The measured first ionization energy of Ra is 509 kJ/mol. For Ce, the first ionization energy is 534 kJ/mol.